DFT results

orthorhombic RhLa [#62] | r²SCAN | La-site V$_{zz}$: -7.65 ×10²¹ V/m² | La quadrupolar asymmetry parameter η$_{Q}$: 0.22 | La quadrupolar coupling magnitude: 38.1 MHz | highest zero-field quadrupole resonance frequency of the La nuclei: 8.12 MHz | Rh-site V$_{zz}$: 6.54 ×10²¹ V/m² | Rh quadrupolar asymmetry parameter η$_{Q}$: 0.63
LaAuOS [Cmme] | r²SCAN | La-projected ⟨ω$_{ph}$⟩: 129 cm^-1 | Au-projected ⟨ω$_{ph}$⟩: 81 cm^-1 | O-projected ⟨ω$_{ph}$⟩: 359 cm^-1 | S-projected ⟨ω$_{ph}$⟩: 232 cm^-1
rhombohedral VCu$_{3}$Te$_{3}$S [#160] | r²SCAN | electron effective mass m*: 2.10 m_e
NbPd9Cu2 [P4/mmm] | r²SCAN | plasma energy: 3.34 eV | rms electron group velocity at E$_{F}$: 2.57 ×10⁵ m/s | product of resistivity and mean free path: 13.9 ×10⁻¹⁶ Ω m² | smallest principal plasma frequency: 3.17 eV | ω$_{p}$,max: 3.42 eV | best-axis ρλ: 12.9 ×10⁻¹⁶ Ω m²
Rb2Zn2BeSe4 [Ibam], (123) surface | r²SCAN | surface IP: 4.94 eV
tetragonal Al$_{2}$Y$_{2}$Ca [#127] | r²SCAN | plasma energy: 2.58 eV | rms electron group velocity at E$_{F}$: 3.42 ×10⁵ m/s | product of resistivity and mean free path: 27.9 ×10⁻¹⁶ Ω m² | smallest principal plasma frequency: 1.85 eV | ω$_{p}$,max: 3.62 eV | best-axis ρλ: 16.0 ×10⁻¹⁶ Ω m²
monoclinic Sn$_{8}$Sb$_{4}$Te$_{3}$ [#12] | r2SCAN+rVV10 | formation energy from the elements: -0.03 eV/atom
tetragonal PbHg$_{8}$ [#139] | r2SCAN+rVV10 | formation energy from the elements: 0.01 eV/atom
monoclinic Fe$_{2}$Y$_{4}$Cd$_{3}$ [#10], constrained to the Mg$_{3}$Y$_{4}$Fe$_{2}$ lattice | GGA-PBEsol | density of states within about 0.2 eV of the Fermi energy: 0.945 states/eV per atom | near-E$_{F}$ spin polarization: -19.18 % | G$_{VRH}$: 23.44 GPa | E$_{VRH}$: 60.46 GPa | largest atomic spin magnetic moment: 1.602 Bohr magnetons | Poisson's ratio (Hill): 0.290
triclinic Cu$_{2}$BaP$_{2}$S$_{6}$ [#2], p-type transport | HSE06 + spin-orbit coupling | Seebeck coefficient at 900 K and a carrier concentration of 1e+18 cm⁻³: 767 uV/K | Seebeck coefficient at 900 K and a carrier concentration of 1e+19 cm⁻³: 569 uV/K | Seebeck coefficient at 900 K and a carrier concentration of 1e+20 cm⁻³: 372 uV/K | Seebeck coefficient at 900 K and a carrier concentration of 1e+21 cm⁻³: 182 uV/K
tetragonal SnBeCu$_{2}$Te$_{4}$ [#82] | HSE06 + spin-orbit coupling | intrinsic conductivity per unit relaxation time (σ/τ) at room temperature: 1.9e-05 ×10¹⁸ per Ω m s | intrinsic conductivity per unit relaxation time (σ/τ) at T = 600 K: 0.016 ×10¹⁸ per Ω m s | intrinsic conductivity per unit relaxation time (σ/τ) at T = 900 K: 0.20 ×10¹⁸ per Ω m s
trigonal ErTlGeBr$_{6}$ [#149] | r2SCAN+rVV10 (remark: 4f levels left out) | energy above the hull (EAH): 28 meV per atom | density ρ: 4.96 g cm⁻³ | SOC-corrected formation energy: -1.312 eV/atom
marcasite RuP$_{2}$ | r²SCAN | percent change in lattice parameter a per 1% change in volume: 0.24 | axial strain ε$_{b}$ (%) at a volume strain of 1%: 0.29 | relative change in cell parameter c (%) for a relative volume change of 1%: 0.47
hexagonal CrNiSb$_{2}$ [#194] | optB86b-vdW (remark: not the ground state) | net magnetic moment μ: 0.83 μB/atom
2H-MoTe$_{2}$ | rVV10 | cell volume per atom: 26.6 Å³/atom; vs observed: volume 24.96 Å³/atom (diffraction)
rhombohedral TcCa$_{3}$O$_{6}$ [#148] | r²SCAN | energy above the hull (EAH): 0.0 meV per atom | crystal binding energy relative to isolated atoms: 5.60 eV/atom | density ρ: 3.80 g cm⁻³
monoclinic Pd$_{3}$Ni$_{2}$Fe$_{2}$ [#12] | r²SCAN | Fe 3d partial density of states at the Fermi level per eV per Fe atom: 0.82 | Ni 3d partial density of states at the Fermi level per eV per Ni atom: 0.92 | Pd 4d partial density of states at the Fermi level per eV per Pd atom: 0.30
Sr2CaGa2As4 [C2/m], -3.6% biaxial strain in the (001) plane | r²SCAN | strain energy: 23.28 meV per atom | mean in-plane stress (negative in compression): -4.278 GPa
rhombohedral Zn$_{2}$BO$_{3}$Cl [#167] | r²SCAN | B quadrupolar coupling magnitude: 2.50 MHz | highest zero-field quadrupole resonance frequency of the B nuclei: 1.25 MHz | O-site V$_{zz}$: -6.45 ×10²¹ V/m² | O quadrupolar asymmetry parameter η$_{Q}$: 0.90 | O quadrupolar coupling magnitude: 3.99 MHz | highest zero-field quadrupole resonance frequency of the O nuclei: 1.07 MHz
monoclinic Pt$_{7}$Na$_{16}$GeH$_{16}$F$_{64}$ [#12] | r²SCAN | cell volume per atom: 11.3 Å³/atom
rhombohedral Mo$_{2}$W$_{2}$V [#166] | r²SCAN | cell volume per atom: 15.3 Å³/atom
Pb2MgCrO6 [I4/m, no. 87] | r²SCAN (remark: without LO-TO splitting) | ω$_{max}$(Γ): 736 cm^-1
Sr4Pd2Al3 [C2/m] | r²SCAN (remark: metallic, and in good metals electrons carry most of the heat) | Pugh's ductility index (B/G): 1.99 | compressional wave velocity: 3.71 km s⁻¹ | shear wave velocity: 2.03 km s⁻¹ | average elastic wave velocity v$_{m}$: 2.27 km s⁻¹ | characteristic Debye temperature Θ: 221 K | glass limit of κ$_{lat}$: 0.46 W/(m·K)
orthorhombic TiCs$_{2}$OF$_{4}$ [#63] | r2SCAN shifted to the HSE06 gap | refractive index n$_{a}$ at 589 nm: 1.53 | refractive index n along [010] at λ = 589 nm: 1.63 | c-axis refractive index at 589 nm: 1.53